Calculated properties

Calculations on Ca3 Se16 Sn7 Sr6 in Pm-3n, cubic with r²SCAN+rVV10 yield a density of 5.05 g/cm³, an energy above competing phases of 40 meV/atom and a cohesive energy of 4.18 eV/atom.
With r²SCAN with spin–orbit coupling, we obtain for positive charge carriers (holes) in Ba1 Cu1 Sc1 Se3 in Cmcm, orthorhombic (remark: The undoped crystal's own electrons and holes change the coefficient by 10 μV/K or more up to 10¹⁸ per cm³ at 900 K, and the second set's often at heavier doping and lower temperature too. Those values hang on the gap, and on giving electrons and holes the same relaxation time. r2SCAN usually makes a gap too narrow. HSE06 gives these bands a gap of 1.37 eV) a Seebeck coefficient at 300 K (doping 1e+18 per cm³) of 431 μV/K, a Seebeck coefficient at 300 K (doping 1e+19 per cm³) of 240 μV/K, a Seebeck coefficient at 300 K (doping 1e+20 per cm³) of 99 μV/K and a Seebeck coefficient at 300 K (doping 1e+21 per cm³) of 39 μV/K.
Calculations on Cr replacing Ag in Ag10 S11 Si3 in P-1, triclinic (site 2i at 0.01 0.27 0.31) with r²SCAN with HSE06 band edges yield an emission width at 300 K (hole capture at charge 0) of 0.29 eV.
With r²SCAN+rVV10, we obtain for a ScAl3(111)/ZnGeO3(0001) junction a shortest distance across of 1.97 Å and an interface dipole of 0.25 eV.
With r²SCAN+U, we obtain for Cu3FeCmTi3O12 in R-3, rhombohedral a site moments (Cu) of -0.68 μB, a site moments (Fe) of 4.00 μB and a site moments (Cm) of 6.61 μB.
Calculations on D022 Pd3In (+2.4% shear strain between [100] and [001]) with r2SCAN meta-GGA yield a density of states within about 0.2 eV of the Fermi level of 0.382 states/eV per atom, a mean Fermi velocity of 6.821 10⁵ m/s, an energy relative to the unstrained cell of 2.355 meV/atom and a shear stress of 1.924 GPa.
Calculations on As1 Ru1 Se1 in P-1, triclinic with r²SCAN+rVV10 yield a shear modulus of 101 GPa and a Young's modulus of 249 GPa.
With HSE06 hybrid DFT, we obtain for Sn replacing Bi in Bi1 La1 O4 in C2/c, monoclinic a transition level above valence band (+3/0) of 1.13 eV, a transition level below conduction band (+3/0) of 1.32 eV, a transition level above valence band (0/-1) of 1.16 eV and a transition level below conduction band (0/-1) of 1.30 eV.
With r2SCAN meta-GGA, we obtain for alpha-AgF2 in Pbca, orthorhombic a largest atomic moment of 0.48 μB, a magnetisation of 0.00 T and a lead of parallel spins over the best other order of -52 meV per magnetic atom. Experimentally, it has an ordered moment of 0.7 μB (for Ag).
Calculations on Nb7 Zr1 in R-3m, rhombohedral with PBEsol+DMFT at 600 K with a fixed double counting, paramagnetic yield a paramagnet's gap by DMFT of 0.0 eV, a mass enhancement by DMFT of 1.09, an electronic heat capacity coefficient γ by DMFT, per formula unit of 34.0 mJ/(mol K²), an instantaneous local moment by DMFT of 1.747 μB and a lasting local moment by DMFT of 0.14 μB.
Calculations on the (101) face of rutile SnO2 (8.0 Å film) with HSEsol yield a calculated smallest direct gap of 2.207 eV. Measurements on bulk SnO2 (P42/mnm) find a band gap of 3.5 eV (approximate).
Calculations on Co3 La4 Ni1 O12 in P-1, triclinic with r²SCAN+U yield an electron mass (at 17° from c) of 1.3 m_e, an electron mass (at 26° from [110]) of 1.4 m_e and an electron mass (at 21° from [1−10]) of 3.5 m_e.
With r2SCAN meta-GGA, we obtain for Fe1 Pt8 Rh2 in C2/m, monoclinic a magnetisation of 0.53 T and a spin polarisation at Fermi level of 8 %.
With r2SCAN meta-GGA, we obtain for Cu2 Ga9 Sc3 in Immm, orthorhombic a mean Bader charge (Sc) of 1.49 e, a mean Bader charge (Cu) of -0.44 e and a mean Bader charge (Ga) of -0.40 e.
With r2SCAN meta-GGA, we obtain for Cr1 Mo5 V4 in P4/mmm, tetragonal an interband ε2 (0.5 eV) of 56, an interband ε2 (0.75 eV) of 35, an interband ε2 (1 eV) of 37, an interband ε2 (1.25 eV) of 37, an interband ε2 (1.5 eV) of 33 and an interband ε2 (2 eV) of 28.
With r2SCAN meta-GGA, we obtain for ScGa6 in P4/nbm an electrons per atom (filled shells, Sc 3d) of 1.8, a band centre from the Fermi level (filled shells, Sc 3d) of -1.83 eV, an electrons per atom (filled shells, Ga 4s) of 1.0, a band centre from the Fermi level (filled shells, Ga 4s) of -6.48 eV, an electrons per atom (filled shells, Ga 4p) of 2.1 and a band centre from the Fermi level (filled shells, Ga 4p) of -4.00 eV.
Calculations on the (110) face of Cd4 S5 Sn1 in I4/mmm, tetragonal (10.9 Å film) with DFT (PBEsol) yield a surface energy of 0.31 J/m2.
With r²SCAN+rVV10, we obtain for amorphous Hf0.5Si0.45Ta0.05O2.025 (remark: a learned potential made the glass) an electronic dielectric constant of 3.23 and a static dielectric constant of 10.5.
Calculations on Mo1 Si1 Ta1 in P-62m, hexagonal with r2SCAN meta-GGA yield a mean interband ε2 from 800 to 2500 nm of 27.
Calculations on In1 Mg2 in P-62m, hexagonal with r2SCAN meta-GGA yield a phonon-limited resistivity at 300 K of 13.0 μΩ cm.
Calculations on Co2 Ni8 Rh1 in C2/m, monoclinic with r2SCAN meta-GGA yield a volume of 10.9 Å³/atom.
Calculations on amorphous Zr0.59Y0.35Ti0.06O1.825 with r²SCAN+rVV10 (remark: a learned potential made the glass) yield an electronic dielectric constant of 4.43 and a static dielectric constant of 23.5.
With r2SCAN meta-GGA, we obtain for Ge3 Ni4 Sr2 Zn1 in P-4m2, tetragonal a resistivity times mean free path along worst axis of 23.9 ×10⁻¹⁶ Ω m².
Calculations on CsCl-type CsI (at 2 GPa) with DFT (PBEsol) yield a shear modulus (Hill average) of 12.44 GPa, a Young's modulus (Hill average) of 31.54 GPa, an elastic constant C11 of 35.81 GPa, an elastic constant C12 of 16.01 GPa and an elastic constant C44 of 14.50 GPa. As measured, CsI (B2, Pm-3m) at ambient pressure has a C11 of 24.6 GPa (single crystal, 298 K). As measured, CsI (CsCl type, Pm-3m) at ambient pressure has a C12 of 6.7 GPa (single crystal, 298 K). As measured, CsI (Pm-3m) at ambient pressure has a C44 of 6.36 GPa (single crystal, 298 K). As measured, CsI (cubic, Pm-3m) at ambient pressure has a shear modulus of 7.1 GPa (293 K, polycrystalline average calculated from single-crystal elastic data) and a Young's modulus of 18 GPa (polycrystal, 293 K).
With r2SCAN meta-GGA, we obtain for Al3 La6 S14 in P3, trigonal an electrons per atom (filled shells, La 5d) of 1.7, an electrons per atom (filled shells, La 4f) of 0.2, a band centre from the Fermi level (filled shells, La 4f) of -1.22 eV, an electrons per atom (filled shells, Al 3p) of 1.7, an electrons per atom (filled shells, S 3p) of 4.7 and a band centre from the Fermi level (filled shells, S 3p) of -1.71 eV.
With r²SCAN with spin–orbit coupling, we obtain for conduction electrons in Br3 H3 N1 Sc1 in P-1, triclinic (remark: The electrons are so heavy that they may hop rather than move in bands, which the calculation assumes) a highest power factor over relaxation time (300 K) of 4.6 ×10¹⁰ W/(m K² s).
With r²SCAN+U, we obtain for the (001) face of Hf1 O4 V1 in C2/m, monoclinic (top layer O, then O and HfV) a filled surface states above valence top of 0.73 eV, an empty surface states below conduction bottom of 0.16 eV and a tensile surface stress averaged over directions of 4.4 N/m.
Calculations on Gd4 Sb3 in I-43d, cubic with r²SCAN+rVV10 yield a nearest neighbours (Gd–Sb) of 3.11 Å.
With HSE06 with spin–orbit coupling, we obtain for conduction electrons in Ba1 F5 Ga1 in P2_12_12_1, orthorhombic a Seebeck coefficient at 300 K (doping 1e+18 per cm³) of -419 μV/K, a Seebeck coefficient at 300 K (doping 1e+19 per cm³) of -226 μV/K and a Seebeck coefficient at 300 K (doping 1e+20 per cm³) of -77 μV/K.
With revTPSS, we obtain for Cr3 Fe5 in Cmmm, orthorhombic (remark: doubtful) a density of states within about 0.2 eV of the Fermi level of 0.980 states/eV per atom, a spin polarisation near the Fermi level of -22.47 % and a largest spin moment on one atom of 1.400 μB.
Calculations on Ir1 Sr6 Zn1 in C2/m, monoclinic with r²SCAN+rVV10 yield a plasma frequency of 2.45 eV, a rms Fermi velocity of 3.85 ×10⁵ m/s, a resistivity times mean free path of 33.5 ×10⁻¹⁶ Ω m², a lowest plasma frequency of 2.39 eV, a highest plasma frequency of 2.55 eV and a resistivity times mean free path along best axis of 30.5 ×10⁻¹⁶ Ω m².
With r2SCAN meta-GGA, we obtain for Ba1 In3 Sn1 in Imm2, orthorhombic a states at the Fermi level of 0.25 per eV per atom.